Simulation summary

B3PW91 run on Cs2TeO2F4 (I4/mmm, No. 139), at 1 GPa finished: theoretical band gap = 5.62 eV
HSE06 run on Ca3SiO5 (P63mc, No. 186) finished: theoretical band gap = 4.37 eV
HSE06 run on SrAs3 (C2/m, No. 12) finished: theoretical band gap = 0.39 eV
r²SCANh run on In6P3AsSb2 (P3m1) (remark: doubtful: the run may have ended in a false, metastable or unconverged electronic or spin state) finished: theoretical band gap = 0.22 eV
HSE06 run on HgCdTe2 (I-42d, No. 122) finished: theoretical band gap = 0.75 eV
GGA-PBEsol run on Sr3V2O8 (R-3m), +1.5% biaxial strain in the (10-10) plane finished: theoretical band gap = 3.60 eV; vs measured: unstrained Sr3V2O8 (R-3m): band gap 3.45 eV (powder, 295 K, UV-visible diffuse reflectance)
WC run on RbLiZnO2 (P3m1, No. 156), keeping the KLiZnO2 lattice finished: theoretical band gap = 2.07 eV
r²SCAN+rVV10 run on Ni3Au3Te8 (R-3m, No. 166) finished: theoretical band gap = 0.00 eV
HSE06 run on La2PtP2 (P63/mmc) finished: theoretical band gap = 0.00 eV
HSE06 run on CoTi2Te4 (C2/m, No. 12) finished: theoretical band gap = 0.00 eV
HSE06 run on Cu5MnBr12 (C2/m, No. 12) finished: theoretical band gap = 1.61 eV
HSE06 run on AgMgF3 (R-3, No. 148) finished: theoretical band gap = 3.99 eV
r²SCAN run on Zn2HgS2Te (Imm2) finished: theoretical band gap = 0.62 eV
HSE06 run on Ag3AuIn3O8 (P-1, No. 2) finished: theoretical band gap = 1.26 eV
evGW@r²SCAN run on ScSb3S6 (R-3, No. 148) finished: theoretical band gap = 2.89 eV
r²SCAN+U+rVV10 run on CsTl2TiI6 (P1) finished: theoretical band gap = 1.55 eV
HSE06 run on RbHoSe4 (P4/nbm, No. 125) (remark: 4f levels left out) finished: theoretical band gap = 1.21 eV
MS1 run on BaBiCuTe2Se (Cmc21) finished: theoretical band gap = 0.69 eV
GGA-PBEsol run on Sc4In3N7 (I4/mmm, No. 139), at 12 GPa finished: theoretical band gap = 0.25 eV
HSE06 run on Sb5GaP5As (Pmm2, No. 25), keeping the In5GaP5As lattice finished: theoretical band gap = 0.00 eV
r²SCANh run on ZnBe(CN2)2 (I-42d, No. 122) finished: theoretical band gap = 4.47 eV
HSE06 run on BaLa2Se4 (Pnma) finished: theoretical band gap = 2.21 eV
HSE06+D3(BJ) run on Re3S4SeTe (Cm, No. 8) finished: theoretical band gap = 0.00 eV
TM run on Ta2Nb2C5 (Cm), -1.2% biaxial strain in the (001) plane finished: theoretical band gap = 0.00 eV